First-principles data

Ba2SrWO6 (space group P2_1/c) by r²SCAN → gap slope with pressure 4.5 meV/GPa, calculated gap slope with log volume -0.51 eV, calculated least direct gap slope with log volume -1.84 eV, hydrostatic bulk modulus 113 GPa
ordered Hf0.25Zr0.75Se2 (space group R-3m) by r²SCAN+rVV10 → gap slope with pressure -116 meV/GPa, calculated gap slope with log volume 3.11 eV, calculated least direct gap slope with log volume 3.11 eV, hydrostatic bulk modulus 26.8 GPa
C6H16Cl2N2Pd (space group Cc) by r²SCAN+rVV10 → gap slope with pressure 12.3 meV/GPa, calculated gap slope with log volume -0.17 eV, calculated least direct gap slope with log volume -0.25 eV, hydrostatic bulk modulus 13.8 GPa
Bi2ZnF12 (space group P-1) by r²SCAN+rVV10 → gap slope with pressure -57.7 meV/GPa, calculated gap slope with log volume 1.63 eV, calculated least direct gap slope with log volume 1.62 eV, hydrostatic bulk modulus 28.2 GPa
Zn2Cr3O8 (space group P-1) by r²SCAN+U → gap slope with pressure -3.6 meV/GPa, calculated gap slope with log volume 0.56 eV, calculated least direct gap slope with log volume 0.23 eV, log moment slope with log volume 0.48, hydrostatic bulk modulus 156 GPa
delafossite AgScO2 by r²SCAN → gap slope with pressure 8.6 meV/GPa, calculated gap slope with log volume -1.14 eV, calculated least direct gap slope with log volume 1.74 eV, hydrostatic bulk modulus 133 GPa
paramelaconite (Cu4O3) by r²SCAN → gap slope with pressure 7.5 meV/GPa, calculated gap slope with log volume -0.99 eV, calculated least direct gap slope with log volume -1.02 eV, log moment slope with log volume 0.06, hydrostatic bulk modulus 132 GPa
gamma-triphosphorus pentanitride by r²SCAN → gap slope with pressure 19.1 meV/GPa, calculated gap slope with log volume -2.33 eV, hydrostatic bulk modulus 122 GPa [experiment: bulk modulus 130.3 GPa (powder, high-pressure XRD)]
CsVHP3O10 (space group C2/c) by r²SCAN+U → gap slope with pressure 0.2 meV/GPa, calculated gap slope with log volume -0.01 eV, calculated least direct gap slope with log volume 0.05 eV, log moment slope with log volume 0.05, hydrostatic bulk modulus 49.0 GPa
AlSiTe (space group R-3m) by r²SCAN+rVV10 → gap slope with pressure -140 meV/GPa, calculated gap slope with log volume 4.22 eV, hydrostatic bulk modulus 30.1 GPa
indium nitrate (space group Cc) by r²SCAN → gap slope with pressure -91.6 meV/GPa, calculated gap slope with log volume 1.04 eV, calculated least direct gap slope with log volume 1.01 eV, hydrostatic bulk modulus 11.4 GPa
Ba2Ti3O8 (space group C2/m) by r²SCAN → gap slope with pressure 5.1 meV/GPa, calculated gap slope with log volume -0.62 eV, calculated least direct gap slope with log volume -0.74 eV, hydrostatic bulk modulus 121 GPa